formula & symmetry & theory & remark & highest-frequency Γ mode without LO–TO splitting [cm-1] & lab value \\
\hline
ZrGeO$_{4}$ & Pmmm, #47 & rigid-ion Morse (force field) & without LO-TO splitting & 1043 & ZrGeO4 (I41/a): highest zone-centre phonon = 802 cm⁻¹ (powder, Raman spectroscopy) \\
ScCrMo$_{4}$ & C2/m, #12 & PET-OMat-S (machine-learned potential) & without LO-TO splitting & 291 & - \\